DFT results

Ti2VMo2 (R-3m) was studied in PBEsol+DMFT, where its electronic specific heat coefficient Cel/T equals 20.645 mJ/(mol K²).
Co3Ni4 (I4/mmm) (uniaxial strain ε = +0.8% along [001]) was studied in PBEsol+DMFT, where its electronic specific heat coefficient Cel/T equals 137.76 mJ/(mol K²).
Within PBEsol+DMFT, Pt3Ru5 (C2/m) (at the lattice parameters of Fe5Pt3) is found to have an electronic specific heat coefficient Cel/T of 20.152 mJ/(mol K²).
The (100) surface of LaNiGe3 (I4mm) (4.4 Å film) was studied in PBEsol+DMFT, where its electronic specific heat coefficient Cel/T equals 5.590 mJ/(mol K²).
The (110) face of Co2GaIr (F-43m) (film thickness 6.2 Å) was studied in PBEsol+DMFT, where its electronic specific heat coefficient Cel/T equals 56.76 mJ/(mol K²).
Within PBEsol+DMFT, the (100) face of In3Ti (I4/mmm) (film thickness 4.2 Å) is found to have an electronic specific heat coefficient Cel/T of 14.656 mJ/(mol K²).
AuNiPd4 (P4/mmm) was studied in PBEsol+DMFT, where its electronic specific heat coefficient Cel/T equals 39.858 mJ/(mol K²).
MoSi (P213) was studied in PBEsol+DMFT, where its electronic specific heat coefficient Cel/T equals 3.652 mJ/(mol K²).
Measurements on MoP (P-6m2) find a Sommerfeld coefficient of 2.38 mJ/(mol K²) (from the heat capacity, on a single crystal). molybdenum phosphide (MoP) (P-6m2) (strained +1.5% in shear between [11-20] and [1-100]) was studied in PBEsol+DMFT, where its electronic specific heat coefficient Cel/T equals 2.000 mJ/(mol K²).
In4Co4BiSb3 (P-43m) (-1% uniaxial strain along [110]) was studied in PBEsol+DMFT, where its electronic specific heat coefficient Cel/T equals 15.94 mJ/(mol K²).
Within PBEsol+DMFT, MoNV (P4/nmm) is found to have an electronic specific heat coefficient Cel/T of 4.929 mJ/(mol K²).
Experimentally, Ni3Sn (P63/mmc) has a Sommerfeld coefficient of 9 mJ/(mol K²) (from the heat capacity, on a polycrystal). Within PBEsol+DMFT, Cu3Au-type Ni3Sn is found to have an electronic specific heat coefficient Cel/T of 9.204 mJ/(mol K²).